Reported measurements

Task: give the experimental result for SrGaBO4 (Pccn, 56 atoms per cell, diffraction).
Answer: unit cell volume 794 Å³

Q: What unit cell volume has been measured for Na4BeAlSi4ClO12 (I-4, Z = 2, 293 K, diffraction)?
A: 662.4 Å³.

Q: What unit cell volume has been measured for NiAs (NiAs type (B8), P63/mmc, Z = 2)?
A: 57.99 Å³.

Task: give the experimental result for NiRh2S4 (cubic spinel, Fd-3m, Z = 8, ceramic, X-ray diffraction).
Answer: unit cell volume 915.5 Å³